CaNbPd6 (space group P4/mmm) was studied in DFT (r2SCAN), where its volume-specific absorption cross-section σ_abs/V of a small sphere in H₂O (400–700 nm) equals 11 μm²/μm³ and its volume-specific absorption cross-section σ_abs/V of a small sphere in H₂O (700–1350 nm) equals 2.4 μm²/μm³. AuK₅O₂Pd (space group P4/mmm) was studied in r2SCAN+rVV10, where its first-neighbor distance r(Pd–O) equals 2.05 Å, its first-neighbor distance r(K–O) equals 2.50 Å and its first-neighbor distance r(K–Au) equals 3.70 Å. Within hybrid DFT (HSE06), a pair made of chlorine on the oxygen site and indium on the zinc site in zinc monoxide (ZnO) is found to have an E_bind (energy cost of separating the pair) for Fermi level at the valence band maximum of -0.76 eV, an E_bind (energy cost of separating the pair) for Fermi level in the middle of the gap of -0.76 eV, an E_bind (energy cost of separating the pair) for Fermi level at the conduction band minimum of -0.76 eV and an E_bind (energy cost of separating the pair) for neutral pair from neutral constituents of -0.76 eV. Within DFT (r2SCAN), Ga₂OY₄ (space group P2₁/m) is found to have a modulus of rigidity of 31 GPa and a tensile modulus of 79 GPa. Within DFT (PBEsol), Y2IrNiB2N2 (space group P-4m2) is found to have a minimum optical phonon frequency ω_min at the Γ point (imaginary modes negative) of 122.1 cm⁻¹, an ab-plane electron-phonon resistivity at 300 K of 26.12 micro-ohm cm, a phonon resistivity ρph parallel to c at T = 300 K of 18.29 micro-ohm cm, a dimensionless electron–phonon coupling λel-ph of 0.493 and a mean free path le of conduction electrons at 300 K of 7.390 nm. Ag₂CuGeSe₄ (space group I-4) was studied in DFT (r2SCAN), where its real part of the relative permittivity at 633 nm equals 5.5 and its imaginary part of the dielectric constant at a wavelength of 633 nm equals 4.4. Within DFT (r2SCAN), Ga₂Ni₃Zn₂ (space group R-3m) is found to have an ε2^inter(0.5 eV) of 31, an ε2^inter(0.75 eV) of 24, an ε2^inter(1 eV) of 36, an ε2^inter(1.25 eV) of 31, an ε2^inter(1.5 eV) of 26 and an ε2^inter(2 eV) of 12. Within DFT (r2SCAN), Fe₃Ni (space group I4/mmm) is found to have an ε2^inter(0.5 eV) of 36, an ε2^inter(0.75 eV) of 28, an ε2^inter(1 eV) of 24, an ε2^inter(1.25 eV) of 21, an ε2^inter(1.5 eV) of 20 and an ε2^inter(2 eV) of 22. orthorhombic Sr₂Nb₂O₇(010) on tetragonal Si₃Ge(112) [diamond structure (110)] was studied in r2SCAN+rVV10 with HSE06 band edges, where its VBO (Sr₂Nb₂O₇ − Si₃Ge) equals -3.50 eV and its CBO (Sr₂Nb₂O₇ − Si₃Ge) equals -0.277 eV. Within HSEsol, the (10-10) surface plane of GeOsSc (space group P-62m) (film 6.0 angstroms in thickness) is found to have a near-Fermi-level density of states (DOS, window half-width ≈ 0.2 eV) of 0.573 states/eV per atom. Within Boltzmann equation in r2SCAN+D4, with Se's mass set to 32.1, SeTeW (space group P-3m1) (temperature: 300, mass of: Se, mass: 32.1) is found to have a coherence fraction κC/(κP + κC) at 300 K from r2SCAN BTE calculations with one element's mass modified of 0.00 %, a relative weight of four-phonon processes in the scattering of heat-conducting phonons at 300 K after changing the mass of one atomic species (r2SCAN Boltzmann transport) of 3.0 %, a phonon mean free path at 50% cumulative lattice thermal conductivity at 300 K (BTE, r2SCAN, one element's mass changed) of 143.7 nm, a r2SCAN phonon thermal conductivity in the a direction at 300 K from Boltzmann transport theory with one element's mass artificially altered of 41.39 W/mK, a κl,b (300 K, BTE, r2SCAN, mass substitution on one element) of 41.39 W/mK and a c-axis lattice thermal conductivity at 300 K from the Boltzmann transport equation in r2SCAN with the atomic mass of one element altered of 1.89 W/mK. AsAuLa (space group P6₃/mmc) (at the lattice parameters of LaPdAs) was studied in DFT (r2SCAN) (remark: doubtful), where its minimum optical phonon frequency ω_min at the Γ point (imaginary modes negative) equals 28.80 cm⁻¹. AsIn₅Sb₄ (space group Cm) was studied in hybrid DFT (HSE06) (remark: doubtful: the gap is so narrow that the bands may be inverted), where its harmonic mean of the directional hole effective masses equals 0.048 mₑ. Within r2SCAN+rVV10 with HSE06 band edges, orthorhombic SrZnO₂(001) with a hexagonal SrAg₅(0001) overlayer (remark: this method failed a lab check: a barrier's change between two metals on one substrate) is found to have a ΦBn of 0.530 eV and a ΦBp of 3.33 eV. A pair made of gallium on the cadmium site and hydrogen in an interstitial position in cadmium(II) telluride (CdTe) was studied in hybrid DFT (HSE06), where its metastable E(2+/1+) - E_VBM equals 0.85 eV, its metastable E_CBM - E(2+/1+) equals 0.66 eV, its metastable E(1+/0) - E_VBM equals 0.38 eV and its metastable E_CBM - E(1+/0) equals 1.13 eV. glassy Hf–Al–O–N (22.7 at.% Hf, 18.6 at.% Al, 29.3 at.% O and 29.3 at.% N) was studied in r2SCAN+rVV10 (remark: a learned potential made the glass), where its mean Born effective charge (BEC) on aluminum atoms equals 2.85 e, its mean Born effective charge (BEC) on hafnium atoms equals 4.66 e, its mean Born effective charge (BEC) on nitrogen atoms equals -2.95 e and its mean Born effective charge (BEC) on oxygen atoms equals -2.47 e. Within DFT (r2SCAN), In₃Sr₂Zn₂ (space group Cmcm) is found to have a Sr 4d partial density of states at the Fermi level per eV per Sr atom of 0.61, a Zn 3d partial density of states at the Fermi level per eV per Zn atom of 0.009, an In 5s partial density of states at the Fermi level per eV per In atom of 0.022 and an In 5p partial density of states at the Fermi level per eV per In atom of 0.72. Experimentally, InGaO3 (P63/mmc) has a volume of 11.42 Å³/atom (diffraction). Within CHGNet 0.3.0 (machine-learned potential), hexagonal InGaO3 (space group P63/mmc) is found to have a mean atomic volume of 12 Å³/atom. Within DFT (r2SCAN), SeSiTh (space group I4/mmm) is found to have an elastic tensor component C11 of 177 GPa, an elastic tensor component C12 of 50.9 GPa, an elastic tensor component C13 of 64.5 GPa, an elastic tensor component C33 of 146 GPa, an elastic tensor component C44 of 60.6 GPa and an elastic tensor component C66 of 71.3 GPa. Within r2SCAN+DMFT at 600 K with a fixed double counting, FeInRh₂ (space group Fm-3m) (double counting: fixed, bands: r2scan, kelvin: 600) is found to have a relative DMFT spectral weight of the magnetic ions at the poorer gap edge (taken as 0 for no gap or a gap set by a wide band) of 0.00 % and a mean persistent Fe moment (DMFT) of 3.05 μB. Cl₄CrLi₂ (space group C2/c) was studied in r2SCAN with spin–orbit coupling, where its magnetocrystalline anisotropy constant equals 0.39 MJ/m³ and its magnetic anisotropy ΔE equals 0.35 meV per magnetic atom. Ti12GaSn3 (space group Pmmm) was studied in DFT (r2SCAN), where its 5s orbital population per Sn atom (occupied states) equals 1.3, its band center ε_5s − EF of occupied Sn states equals -8.36 eV, its 5p orbital population per Sn atom (occupied states) equals 3.3 and its band center ε_5p − EF of occupied Sn states equals -3.12 eV. At₂Gd₂Sn (space group P-3m1) was studied in hybrid DFT (HSE06), where its calculated monolayer band gap equals 0.36 eV. Within hybrid DFT (HSE06), the (101) surface plane of Ag₂AlBS₄ (space group I-4) (terminated by S over B, from the bulk band edges) is found to have an E_vac − E_VBM of 6.7 eV.